First-principles data

Experiment gives the (100) surface of SnS (Pnma) a surface ionisation energy of 4.87 eV (orthorhombic (GeS-type, Pnma), (100) face, XPS secondary cut-off). According to r2SCAN+rVV10, the (100) surface plane of α-SnS (space group Pnma, no. 62) (outermost layer Sn, subsurface S, from the bulk band edges) has a valence band maximum below the vacuum level of 4.58 eV.

At the PBEsol level, the (100) surface of Sr2HgAsSb (space group Cmc21) (6.9 Å film) shows a valence band maximum below the vacuum level of 3.98 eV.

At the r²SCAN level, the (112) surface of HfZr3O8 (space group P-1) (ending in 2 O over 2 O and 2 O, from the bulk band edges) shows a valence band maximum below the vacuum level of 7.14 eV.

According to HISS, the (010) surface plane of HgZnS₂ (space group Cm, no. 8) (9.8 Å film) has a valence band maximum below the vacuum level of 6.73 eV.

According to r²SCAN, the (0001) surface plane of BaZr(BO₃)₂ (space group R3̄c, no. 167) (outermost layer a half layer of Ba, subsurface BO₃, from the bulk band edges) has a valence band maximum below the vacuum level of 4.40 eV.

According to HSE06, the (101) surface plane of MgBeS₂ (space group I4̄2d, no. 122) (outermost layer a half layer of S, subsurface Mg, from the bulk band edges) has a valence band maximum below the vacuum level of 6.97 eV.

At the HSE06 level, the (101) surface plane of Rb₂WS₄ (space group Pnma, no. 62) (outermost layer Rb, subsurface 2 S and S, from the bulk band edges) shows a valence band maximum below the vacuum level of 5.53 eV.

According to HSE12s, a (001) film of CdHfF6 (about 8 Å thick, with H for the outermost F) has a valence band maximum below the vacuum level of 8.04 eV.

At the r²SCAN level, the (001) surface plane of Ge₂Te₃ (space group C2/m, no. 12) shows a valence band maximum below the vacuum level of 5.56 eV.

At the r²SCAN level, the (0001) surface plane of Bi₂NiGaO₆ (space group R3, no. 146) (outermost layer Bi, subsurface 3 O, from the bulk band edges) shows a valence band maximum below the vacuum level of 3.96 eV.

According to r2SCAN+rVV10, the (310) surface plane of SbS₂ (space group C2/m, no. 12) (outermost layer S, subsurface Sb, from the bulk band edges) has a valence band maximum below the vacuum level of 5.45 eV.

At the r2SCAN+rVV10 level, the (110) surface plane of CuGaTeSe (space group Cc, no. 9) (outermost layer Se, subsurface Ga, Se and Ga, from the bulk band edges) shows a valence band maximum below the vacuum level of 5.14 eV.

At the HSE06 level, the (001) surface plane of AgInSiSe₄ (space group I4̄, no. 82) (outermost layer a half layer of In, subsurface 2 Se, from the bulk band edges) shows a valence band maximum below the vacuum level of 6.69 eV.

According to HSE06, the (210) surface plane of Sr₂BN₂I (space group P2₁/m, no. 11) (outermost layer 2 N, subsurface SrN₂, from the bulk band edges) has a valence band maximum below the vacuum level of 4.98 eV.

At the HSE06 level, the (001) surface plane of CuCd₂GaTe₄ (space group I4̄2m, no. 121) (outermost layer a half layer of Cd, subsurface 2 Te, from the bulk band edges) shows a valence band maximum below the vacuum level of 5.05 eV.

At the r²SCAN level, the (100) surface plane of CaTiGeO₅ (space group C2/c, no. 15) (outermost layer O, subsurface O and CaTiGeO, from the bulk band edges) shows a valence band maximum below the vacuum level of 7.35 eV.

At the HSE06 level, the (010) surface plane of BaLaAlTe₄ (space group P2₁/m, no. 11) (outermost layer Te, subsurface BaLaAlTe₂, from the bulk band edges) shows a valence band maximum below the vacuum level of 5.32 eV.

At the PBEsol level, the (010) surface of KCl2 (space group C2/m) (8.7 Å film) shows a valence band maximum below the vacuum level of 6.07 eV.

At the HSE06 level, the (010) surface plane of BaMo₂O₂(P₂O₇)₂ (space group P2₁/c, no. 14) (outermost layer a half layer of O, subsurface a half layer of O, MoP, O, O, O, O, P, O, O, Ba, O, O, P, O, O, O, O, MoP, 2 O, 2 O and MoP, from the bulk band edges) shows a valence band maximum below the vacuum level of 7.84 eV.

According to PBEsol, the (112̄0) surface plane of BaTaRhO₆ (space group P312, no. 149) (5.3 Å film) has a valence band maximum below the vacuum level of 5.82 eV.

At the r2SCAN+U+rVV10 level, the (001) surface plane of K₂CoCl₄ (space group P2₁/c, no. 14) (outermost layer K, subsurface Cl, from the bulk band edges) shows a valence band maximum below the vacuum level of 5.95 eV.

At the r²SCAN level, the (011) surface plane of NaLa₂RuO₆ (space group P2₁/c, no. 14) shows a valence band maximum below the vacuum level of 3.57 eV.

At the r²SCAN level, the (101̄0) surface plane of Y₃CoAlS₇ (space group P6₃, no. 173) (outermost layer a half layer of Co, subsurface S, S, S, Y, Y, S, AlS, Y, S, S, S, S, Y, AlS, S, Y, Y, S, S, S and 2 Co, from the bulk band edges) shows a valence band maximum below the vacuum level of 5.82 eV.

According to r²SCAN, the (001) surface plane of gamma-TeO₂ (space group P2₁2₁2₁, no. 19) (outermost layer O, subsurface Te, from the bulk band edges) has a valence band maximum below the vacuum level of 5.70 eV.

According to r2SCAN+rVV10, the (100) surface plane of LuScO₃ (space group Pnma, no. 62) (8.4 Å film) has a valence band maximum below the vacuum level of 6.08 eV.

According to HSE06, the (221) surface plane of SrCa₃F₈ (space group Pm3̄m, no. 221) (outermost layer a half layer of F, subsurface 2 Ca, from the bulk band edges) has a valence band maximum below the vacuum level of 9.15 eV.